[DFT-HSE06] NaCaBN2 (space group Cmcm): calculated band gap = 3.1 eV
[DFT-PBE] ordered Sn0.5Ge0.5 (space group Pmm2, #25), -2% uniaxial strain along [010]: longest distance from Sn to its first shell of neighbours = 2.817 Å, mean transverse strain = 0.470 %
[DFT-HSE06] ClO4Rb (space group F-43m, #216): calculated band gap = 6.9 eV
[PBEsol, from the optical spectrum] BaCuP2Zn (space group I-4m2, #119), wavelength: 633, thickness: 10: plasma energy of the free electrons = 3.66 eV
[a hybrid's calculation of manganese's light (HSE06 ΔSCF on r²SCAN+U's structure, scaled to measurement)] Ba2Ge2O7Zn (space group P-421m, #113): energy of Mn²⁺'s emission = 2.30 eV
[DFT-PBE] CaHfN2 (space group R-3m, #166): formation energy = -1.5 eV/atom
[DFT-r2SCAN] MoN3W2 (space group P-6m2, #187) (remark: without LO-TO splitting): highest zone-center phonon frequency = 503 cm-1
[r²SCAN+rVV10] Li2O6PoSn (space group Pnn2, #34): density = 6.33 g/cm³, energy above competing phases = 40 meV/atom, cohesive energy = 4.21 eV/atom
[DFT-r2SCAN] Ca3Cu2(CN2)N2 (space group P-4m2): net magnetic moment = 0.0 μB/atom
[DFT-r2SCAN] As3Li7Pt2 (space group P-3m1, #164): shear modulus = 25 GPa, Young's modulus = 68 GPa
[r²SCAN+rVV10] FO5TaU (space group P21/c, #14): net magnetic moment = 0.0 μB/atom
[DFT-r2SCAN] Cl6CrNbTl2 (space group C2/m, #12): formation energy = -1.3 eV/atom
[DFT-PBEsol] Hg3Th (space group P63/mmc, #194): phonon-limited resistivity at 300 K = 32 μΩ cm
[PET-OMat] La5Sb3As (space group P63/mcm): rise of pressure for each kelvin at fixed volume and 300 K by a learned potential = 1.63 MPa/K
[DFT-PBEsol] zinc-blende SiGe (space group F-43m), -0.8% biaxial strain in the (001) plane: volume = 21 Å³/atom
[isotropic Eliashberg theory in PBEsol] Zr6RuBi2 (space group P-62m): superconducting temperature by isotropic Eliashberg theory = 5.3 K